Computed values

crystal & space group & case & theory & remark & formation energy from the elements [eV per atom] & expt. \\
\hline
NbMoSi4 & C2/m & - & AM05 & doubtful: it includes the strain energy of another functional's geometry & -0.63 & - \\
PbPo0.257Se0.743 & Fm-3m & random substitutional alloy & r2SCAN+rVV10 & - & -0.56 & - \\
CsHoZnTe3 & Cmcm & - & vdW-DF3-opt2 & - & -1.10 & - \\
Pt10CuNi & Imm2 & - & AM05 & doubtful: it includes the strain energy of another functional's geometry & 0.03 & - \\
Mg3Al & Imm2 & - & r²SCAN & - & 0.03 & - \\
Sr2Ga7Ge & P4mm & - & r2SCAN+rVV10 & - & -0.46 & - \\
Al4B3P3As4 & R3m & - & vdW-DF-C09 & doubtful: it includes the strain energy of another functional's geometry & -0.11 & - \\
NdMoO4Br & P-1 & - & r²SCAN & - & -2.63 & - \\
K2PdSe2 & Immm & - & PET-OMAD-S (machine-learned potential) & - & -0.89 & - \\
YBiCl6 & C2 & - & r2SCAN+rVV10 & - & -1.94 & - \\
Pb2ZnSSe2 & Imm2 & - & WC & doubtful: it includes the strain energy of another functional's geometry & -0.45 & - \\
Ta5Ga3 & I4/mcm & - & r²SCAN & - & -0.33 & formation enthalpy -226.4 kJ/mol (powder, direct synthesis calorimetry at 1373 K) \\
Cr3Co3B8 & Pmm2 & - & r²SCAN & - & -0.31 & - \\
chalcopyrite LiInSe2 & - & - & r²SCAN & - & -1.06 & - \\
Ti2CN4 & P-3m1 & - & r²SCAN & - & -1.07 & - \\
Ag2Au2Al & C2/m & - & PET-OMAD-S (machine-learned potential) & - & -0.18 & - \\